Computed values

| Crystal | Symmetry | Case | Method | Remark | Result | observed |
|---|---|---|---|---|---|---|
| Na2Sb4O7 | C2/c | - | r2SCAN | - | hole mass (along b) 1.6 m_e; hole mass (normal to the ab plane) 2.2 m_e; hole mass (along a) 2.7 m_e | - |
| monoclinic SrAg2F6 | P21/m, no. 11 | - | r2SCAN | - | Curie Weiss temperature -154 K | - |
| CsTlTe2 | I4/mcm | - | r²SCAN+rVV10 | - | electron density of states mass 0.27 m_e; effective density of conduction states at 300 K 3.5e+18 per cm³; distance to the next conduction band 1.40 eV; hole mass 0.97 m_e; hole density of states mass 1.7 m_e; effective density of valence states at 300 K 5.8e+19 per cm³ | - |
| beta-brass (CuZn) | Pm-3m, no. 221 | - | LDA | doubtful: it includes the strain energy of another functional's geometry | formation energy -0.1 eV per atom | formation enthalpy -23.45 kJ/mol (β′, 298 K) |
| orthorhombic ScZr2 | Cmcm, no. 63 | spin-orbit: if heavy | anisotropic Eliashberg theory in r²SCAN | - | superconducting temperature by anisotropic Eliashberg theory in r2SCAN, with any correction for spin-orbit coupling 6.9 K | - |
| rhombohedral KSmSe2 | R-3m, no. 166 | - | r²SCAN+rVV10 | - | field gradient Vzz (K) -1.22 ×10²¹ V/m²; field gradient's asymmetry (K) 0.00; quadrupole coupling size (K) 1.78 MHz; highest NQR line (K) 0.890 MHz; field gradient Vzz (Se) 0.091 ×10²¹ V/m²; field gradient's asymmetry (Se) 0.00 | - |
| RuIrF6 | R-3 | at 600 K | r2SCAN | - | lattice thermal conductivity 8.2 W/(m K); isotopically pure lattice thermal conductivity 8.2 W/(m K); lattice thermal conductivity in 100 nm grains 6.4 W/(m K); lattice thermal diffusivity 2.6 mm²/s; isochoric heat capacity 3.21 MJ/(m³ K); heat capacity weighted anharmonic linewidth percent of frequency 4.4 | - |
| monoclinic BaC2S2O6F6 | C2/c, no. 15 | free carriers (electrons) | r²SCAN + spin-orbit coupling | - | Seebeck coefficient at 900 K (doping 1e+18 per cm³) -762 μV/K; Seebeck coefficient at 900 K (doping 1e+19 per cm³) -564 μV/K; Seebeck coefficient at 900 K (doping 1e+20 per cm³) -365 μV/K; Seebeck coefficient at 900 K (doping 1e+21 per cm³) -164 μV/K | - |
| Rb4YPu3O12 | I4/mmm | - | r2SCAN | - | electron effective mass 13.00 electron masses | - |
| orthorhombic Sn5Se2Te3 | Immm, no. 71 | - | HSE06 | - | computed band gap 0.0 eV | - |
| TiCoNi2Ge2 | P4mm | on the lattice of TiPdNi2Ge2 | HISS | - | computed band gap 0.0 eV | - |
| monoclinic GeIrS | P21/c, no. 14 | - | r2SCAN | - | electrons per atom (filled shells, Ge 4s) 1.5; band centre from the valence band top (filled shells, Ge 4s) -8.58 eV; electrons per atom (filled shells, Ge 4p) 2.5; band centre from the valence band top (filled shells, Ge 4p) -3.73 eV; electrons per atom (filled shells, Ir 5d) 7.9; band centre from the valence band top (filled shells, Ir 5d) -2.99 eV | - |
| orthorhombic La3CuSi2 | Pnma, no. 62 | - | r2SCAN | - | magnon bandwidth 514 meV | - |
| orthorhombic ScTiVN3 | Imm2, no. 44 | double counting: fixed, bands: r2scan, kelvin: 600 | r²SCAN+DMFT at 600 K with a fixed double counting | - | magnetic ions' share of the states at the poorer edge of the gap by DMFT, taken as 0 if there is no gap or a wide band sets it 0.00 % | - |
| tetragonal Ti3MoRu3Co | P4mm, no. 99 | - | CHGNet 0.3.0 (machine-learned potential) | - | elastic constant C44 20.65 GPa; Poisson's ratio (Hill average) 0.442; longitudinal speed of sound in a polycrystal 5.054 km/s; transverse speed of sound in a polycrystal 1.630 km/s; elastic Debye temperature 227.4 K | - |
| P63/mmc WS2(0001) on Fd-3m Si(100), fit 4 | - | - | r²SCAN+rVV10 | - | work of separation 0.417 J/m²; shortest distance across 2.44 Å; interface dipole -0.114 eV | - |
| orthorhombic K2LiBi | Cmcm, no. 63 | - | r²SCAN+rVV10 | - | electron density of states mass 0.14 m_e; effective density of conduction states at 300 K 1.4e+18 per cm³; distance to the next conduction band 0.75 eV; hole mass 2.1 m_e; hole density of states mass 2.7 m_e; effective density of valence states at 300 K 1.1e+20 per cm³ | - |
| monoclinic Sb2(SO4)3 | P21/c, no. 14 | Cl dopant on an O site, site 4e at 0.09 0.55 0.24, in the growth that favours it most | r²SCAN with HSE06 band edges | - | formation energy with Fermi level in mid gap 1.72 eV | - |
| Ti3O | Cmmm | - | r2SCAN | - | states at the Fermi level per eV per atom of its element (Ti 3d) 0.63; states at the Fermi level per eV per atom of its element (O 2p) 0.022 | - |
| In4As3P | Pmm2 | - | r²SCAN+rVV10 | - | electrons per atom (filled shells, In 5s) 1.0; band centre from the valence band top (filled shells, In 5s) -5.94 eV; electrons per atom (filled shells, In 5p) 1.7; electrons per atom (filled shells, As 4s) 1.5; band centre from the valence band top (filled shells, As 4s) -10.61 eV; electrons per atom (filled shells, As 4p) 3.8 | - |
| monoclinic SrCa2SnTe4 | P2/m, no. 10 | - | HSE06 | - | computed least direct gap 2.28 eV; computed band gap with spin-orbit coupling 2.14 eV; computed least direct gap with spin-orbit coupling 2.16 eV | - |
| monoclinic Na2Se5 | C2/m, no. 12 | - | r2SCAN | - | lowest optical phonon at the zone centre (negative if imaginary) -33.11 cm⁻¹ | - |
| tetragonal NiPd6Au | P4/mmm, no. 123 | - | r2SCAN | - | cohesive energy 4.10 eV/atom; density 12.53 g/cm³ | - |
| Sc3SnB | Pm-3m | - | r2SCAN | - | highest phonon energy 72 meV | - |
| L21 Co2MnGe | - | - | r²SCAN+D3 | - | formation energy -0.3 eV per atom | formation enthalpy -126.4 kJ/mol (powder, 298 K, high-temperature direct synthesis calorimetry) |
| Si3Ge3N8 | R-3m | - | MACE-MPA-0 (machine-learned potential) | - | elastic constant C44 176.6 GPa; Poisson's ratio (Hill average) 0.174; Vickers hardness (empirical estimate) 31.06 GPa; longitudinal speed of sound in a polycrystal 9.884 km/s; transverse speed of sound in a polycrystal 6.210 km/s; elastic Debye temperature 971.0 K | - |
| NiWO4(010) (P2/c) covered by AlF3(01-12) (R-3c) | - | - | r²SCAN+rVV10 with HSE06 band edges | - | valence offset (film less substrate) -5.84 eV; conduction offset (film less substrate) 1.02 eV | - |
| Cd0.8125Mg0.1875Se/InAs0.6875Sb0.3125 on InAs(110) | - | - | HSE06 + spin-orbit coupling | this method failed a lab check: barrier for electrons | electron barrier from the first layer into the second -0.254 eV | - |
| tetragonal RbNaS | P4/nmm, no. 129 | Na vacancy defect, in the growth that favours it most | r²SCAN+rVV10 with HSE06 band edges | further charges may be stable | formation energy with Fermi level at valence band top (charge 0) 1.14 eV; formation energy with Fermi level at valence band top (charge -1) 2.13 eV | - |
| orthorhombic Mg5NbRh6 | Cmmm, no. 65 | - | r2SCAN | - | elastic constant (C44) 80.7 GPa; elastic constant (C55) 78.6 GPa; elastic constant (C66) 61.9 GPa | - |
| monoclinic C8H5BrCl3N3 | P21/m, no. 11 | - | r²SCAN+rVV10 | - | electron mass (along a) 1.5 m_e; electron mass (along b) 4.9 m_e | - |
| rhodochrosite (MnCO3) | - | - | r²SCAN+U shifted to the HSE06 gap | - | onset of direct absorption at 1 per μm 5.61 eV; computed onset above band gap 0.19 eV; onset of direct absorption at 10 per μm 5.87 eV; direct absorption at 589 nm 0.00 per μm; efficiency of an ideal solar cell 0.5 μm thick by direct absorption 0.0 % | - |